DFT results

[HSE06] spinel-like LiCoO₂: net magnetic moment = 0.00 μB/atom
[r2SCAN+rVV10] MgMn3Te4 (I-42m): formation energy = -0.63 eV/atom
[r2SCAN+rVV10] La₄Pb₃ (I4̄3d): volume = 34.3 Å³/atom; vs lab value: volume = 33.81 Å³/atom (diffraction)
[r2SCAN+D4] GeH₂Br₂ (P1̄): formation energy = -0.31 eV/atom
[r2SCAN] rutile-type PdF₂ (P4₂/mnm): density = 5.69 g/cm³, energy above competing phases = -92 meV/atom, cohesive energy = 3.36 eV/atom; vs lab value: density = 5.85 g/cm³ (rutile); PdF2 (phase not stated): cohesive energy = 3.46 eV per atom (heats of formation)
[r2SCAN] Ca2AsH (P4/nmm): least direct gap in r2SCAN, from whose bands the model starts = 1.87 eV
[PET-OMAD-S (machine-learned potential)] MgSe (Cmc2₁): shear modulus (Hill average) = 11.29 GPa, Young's modulus (Hill average) = 31.45 GPa, highest zone-centre vibration of the computed cell = 301.8 cm⁻¹, Poisson's ratio (Hill average) = 0.393, longitudinal speed of sound in a polycrystal = 4.411 km/s, transverse speed of sound in a polycrystal = 1.855 km/s
[r2SCAN] KBi2SbO6 (R3): static dielectric constant = 19.8
[PBE+D3(BJ)] AlScO₃ (P3m1), two-dimensional crystal, 3 layers thick: cleavage energy = 1.68 J/m2
[derived from a calculation of effective masses (r2SCAN on HSE06's structure, without spin-orbit coupling)] Ba2HgWO6 (Fm-3m): ratio of the heavier carrier's mean mass to the lighter one's in r2SCAN = 1.74
[PET-OMat-S (machine-learned potential)] AuAg₂Ga (P6̄m2) (remark: without LO-TO splitting): highest zone-center phonon frequency = 175 cm-1
[r2SCAN] MgAl2 (Fd-3m): density = 2.37 g/cm³, cohesive energy = 2.98 eV/atom, states at Fermi level = 0.317 per eV per atom
[PBEsol] antiperovskite Lu₃InN: rise of the phonon-limited resistivity with temperature at 300 K = 0.38 % per K
[LDA] Li₂PtGa (F4̄3m): density of states within about 0.2 eV of the Fermi level = 0.329 states/eV per atom, mean Fermi velocity = 8.892 10⁵ m/s
[GW (G0W0 from PBEsol)] LT-TiPtGe, external pressure of 6 GPa: calculated band gap = 1.31 eV
[r2SCAN+rVV10] (101̄3) BiTeCl surface (P6₃mc) (remark: may be polar): surface energy = 0.47 J/m2
[r2SCAN+U] KFe₄O₇ (P312): density = 3.95 g/cm³, energy above competing phases = 27 meV/atom, states at Fermi level = 0.28 per eV per atom
[r2SCAN+U] NiMnF₈ (C2/m): density = 3.74 g/cm³, energy above competing phases = 69 meV/atom, states at Fermi level = 0.28 per eV per atom
[r2SCAN] AgSnTe₂ (Pmmn): density = 7.18 g/cm³, energy above competing phases = 24 meV/atom, states at Fermi level = 0.33 per eV per atom
[r2SCAN] SrMgCd₂ (Fm3̄m): net magnetic moment = 0.00 μB/atom
[Boltzmann equation in PET-OMAD, on a structure that the potential relaxed and DFT didn't] CsTiReN₄ (P6₃), temperature: 300: share of the lattice thermal conductivity that is tunnelling between modes at 300 K by the Boltzmann equation in a learned potential = 18 %, share of the heat-carrying phonons' scattering that is by four-phonon collisions at 300 K by the Boltzmann equation in a learned potential = 22 %, free path beyond which half of the heat is carried at 300 K by the Boltzmann equation in a learned potential = 4.6 nm
[r2SCAN] Ba₃Al₂Si₃ (P6̄2m): volume = 30.6 Å³/atom
[r2SCAN] LiHg₃ (P6₃/mmc): formation energy = -0.21 eV/atom; vs lab value: formation enthalpy = -26.8 kcal/mol
[r2SCAN, harmonic] BeWN₂ (P6₃mc), element: Be: lowest optical phonon at Γ (negative if imaginary) by r2SCAN = 81 cm⁻¹, highest phonon at Γ without the LO shift by r2SCAN = 1135 cm⁻¹, lowest phonon among the waves that double the cell (negative if imaginary) by r2SCAN = 56 cm⁻¹, most imaginary phonon (negative, or 0 if there is none) by r2SCAN = 0 cm⁻¹, top of the phonon spectrum by r2SCAN = 1138 cm⁻¹, mean phonon frequency by r2SCAN = 501 cm⁻¹